DFT results

Within BLYP, hydrogen trititanate (C2/m, no. 12) is found to have a calculated band gap of 3.02 eV. Measurements on Ti3O5(OH)2 (layered trititanate, C2/m) find a band gap of 3.65 eV (nanostructure, UV-vis diffuse reflectance).
Within r2SCAN meta-GGA, Ag5ZnF8 (I-4, no. 82) is found to have a Curie Weiss temperature of 8.2 K.
Ca3HfZr2As6 (C2/m, no. 12) was studied in r2SCAN meta-GGA, where its wavelength (dip in reflectance) equals 450 nm and its reflectance (dip in reflectance) equals 27 %.
Within r2SCAN+rVV10, YGaS3 (Ama2, no. 40) is found to have an electrons per atom (filled shells, Y 4d) of 1.7, an electrons per atom (filled shells, Ga 4s) of 0.9, a band centre from the valence band top (filled shells, Ga 4s) of -7.23 eV, an electrons per atom (filled shells, Ga 4p) of 1.6, an electrons per atom (filled shells, S 3p) of 4.7 and a band centre from the valence band top (filled shells, S 3p) of -1.87 eV.
Ti4Nb4Pt (Fmmm, no. 69) was studied in r2SCAN meta-GGA, where its states at Fermi level with spin-orbit coupling equals 1.00 per eV per atom and its cohesive energy with spin-orbit coupling equals 5.68 eV/atom.
CuFe2InSe4 (I-42m) was studied in r2SCAN meta-GGA, where its mean Bader charge (Cu) equals 0.43 e, its mean Bader charge (Fe) equals 0.94 e, its mean Bader charge (In) equals 1.09 e and its mean Bader charge (Se) equals -0.85 e.
bismuth nickelate (R3, no. 146) was studied in r2SCAN+U, where its net spin moment (with spin-orbit coupling) equals 1.00 μB per formula unit.
Within r2SCAN+U, GaWMoO6 (Pc, no. 7) is found to have a mean electron effective mass of 3.00 electron masses.
Within HSE06 hybrid DFT, KLiN2H4S2O6 (P21, no. 4) is found to have an electronic permittivity of 2.20, a refractive index of 1.48, a birefringence of 0.007, a reflectance below the gap of 0.038 and an electronic polarisability of 12.8 Å³ per formula unit.
Within r2SCAN+rVV10 and r2SCAN, iodic acid (P212121, no. 19) is found to have an elastic constant (C44) of 22.2 GPa, an elastic constant (C55) of 26.1 GPa and an elastic constant (C66) of 19.3 GPa.
Na2NiH6 (Fm-3m, no. 225) was studied in r2SCAN meta-GGA, where its mean longitudinal polar phonon equals 41 meV.
YScAg4 (C2/m, no. 12) (+1.5% (010) biaxial strain) was studied in OFR2, where its volume equals 19.6 Å³ per atom.
Pu2O(PO4)2 (C2221, no. 20) was studied in r2SCAN+U, where its volume equals 15.3 Å³ per atom.
tetragonal WO3 (P4/ncc) (-0.75% uniaxial strain along [001]) was studied in DFT (PBEsol) (remark: doubtful), where its reflectance at 589 nm equals 29.79 % and its extinction coefficient at 589 nm equals 0.789.
ZrVGa (P4/nmm, no. 129) (keeping the ZrVSi lattice) was studied in HSE06 hybrid DFT, where its density of states within about 0.2 eV of the Fermi level equals 0.577 states/eV per atom.
BaAgZn2Ga (Imm2, no. 44) was studied in DFT (PBEsol), where its density of states within about 0.2 eV of the Fermi level equals 0.502 states/eV per atom, its shear modulus (Hill average) equals 16.92 GPa, its Young's modulus (Hill average) equals 46.01 GPa, its Poisson's ratio (Hill average) equals 0.360, its longitudinal speed of sound in a polycrystal equals 3.371 km/s and its transverse speed of sound in a polycrystal equals 1.579 km/s.